Computed values

According to DFT-r2SCAN, F6RbRhZn (Imma, No. 74) has a VB1–VB2 splitting of 0.00 eV.
At the r2SCAN+rVV10 level, lanthanum hafnium scandium oxide glass (La0.46Hf0.4Sc0.14O1.7) (remark: a learned potential made the glass) shows a phonon heat capacity C_v(500 K) in the harmonic approximation of 0.366 kJ/(kg K) and a phonon heat capacity C_v(600 K) in the harmonic approximation of 0.375 kJ/(kg K).
According to SevenNet-l3i5 (machine-learned potential), CN3Ta3V (P3m1, No. 156) has an elastic stiffness constant C44 of 113.7 GPa, a ν (Hill average) of 0.307, an aggregate compressional wave velocity V_P of 6.383 km/s, an aggregate shear-wave velocity V_S of 3.366 km/s and a Debye temperature from elastic wave velocities of 510.9 K.
At the DFT-r2SCAN level, PtSn4 (Ccce, No. 68) shows an ω_max of 154 cm-1, a mean vibrational frequency of 102 cm-1, a Debye temperature from the first moment of the phonon density of states of 196 K, a maximum phonon gap width Δω_max of 0 cm-1, a zero-point energy (ZPE) of 19.0 meV per atom and a specific heat at constant volume at 298 K of 0.182 kJ/(kg K). Experimentally, PtSn4 (Ccce) has a Debye temperature of 210 K (orthorhombic PtSn4-type, single crystal, calorimetric, specific heat).
At the revPBE+D3 level, uvarovite (Ca3Cr2O12Si3) shows a bulk modulus B_0 of 149 GPa. Experimentally, it has a bulk modulus of 162 GPa (uvarovite, adiabatic).
At the DFT-r2SCAN level, IrAu5Zn6 (C2/m) shows a free-carrier plasma frequency of 6.13 eV, an rms Fermi velocity ⟨v_F²⟩^(1/2) of 9.07 ×10⁵ m/s, a ρ_0λ product of 12.8 ×10⁻¹⁶ Ω m², a smallest principal plasma frequency of 5.43 eV, an ω_p,max of 7.21 eV and a ρλ along the most favorable axis of 9.73 ×10⁻¹⁶ Ω m².
At the DFT-r2SCAN level, NaAl(PO4)F (C2/c) (at 300 K) shows a lattice contribution to the thermal conductivity parallel to a of 5.6 W/m·K, a κ_L along b of 5.8 W/m·K and a κ_L along c of 5.1 W/m·K.
At the DFT-HSE06 level, Br2ORu (Immm, No. 71) shows a max. abs. magnetic moment per Ru atom (within atomic spheres) of 0.80 Bohr magnetons.
At the r2SCAN+rVV10+SOC level, B4V3 (Immm, No. 71) shows a N(E) within ~0.2 eV of E_F of 0.380 states/eV per atom.
According to DFT-r2SCAN, cubic perovskite BaO3Zr has an electronic contribution to the dielectric constant of 4.48, a vibrational part of the static dielectric constant of 49.8, an index of refraction of 2.12, a n_max − n_min of 0.000, a sub-bandgap reflectance of 0.128 and an α_el of 9.54 Å³ per formula unit. When BaO3Zr (Pm-3m) is measured, the electronic permittivity is 4.
According to DFT-r2SCAN, GeP2Pd8 (C2/m, No. 12) has a real dielectric function ε_1(633 nm) of -1.9 and an ε″(633 nm) of 19.
At the r2SCAN+U level, BMnO3 (C2/c, No. 15) (at 600 K) shows a median phonon group velocity (heat-carrying modes, κ_max direction) of 3.2 km/s and a median τ_ph (heat carriers, highest-κ direction) of 2.2 ps.
At the DFT-r2SCAN level, CuGa2In (Cmcm, No. 63) (remark: metallic, and in good metals electrons carry most of the heat) shows a Pugh's ratio B/G of 6.09, a longitudinal wave speed c_L of 3.44 km/s, a transverse sound velocity of 1.26 km/s, a v_m of 1.43 km/s, a θ_Debye of 164 K and a minimum phonon thermal conductivity of 0.49 W/m·K.
At the r2SCANh level, Hg2MgTe3 (Cc, No. 9) shows a calculated smallest direct gap of 1.11 eV, a calculated SOC-corrected band gap of 0.85 eV, a theoretical density of 6.46 g/cm³ and a signed distance to the hull of all other phases (positive above) of 11 meV per atom.
At the DD-r2SCANH level, H6RuSr2 (Fm-3m, No. 225) (+2% biaxial strain in the (001) plane) shows a calculated minimum direct band gap of 4.661 eV.
At the DFT-r2SCAN level, AsFMgSr (P4/nmm, No. 129) (at 600 K) shows a κ_L of 2.6 W/m·K, a κ_L (isotopically pure) of 2.6 W/m·K, a lattice contribution to the thermal conductivity with 100 nm grains of 2.1 W/m·K, a thermal diffusivity α (lattice only) of 1.3 mm²/s, a ρc_v of 1.95 MJ/(m³ K) and a heat-capacity-weighted mean anharmonic linewidth relative to frequency (%) of 4.1.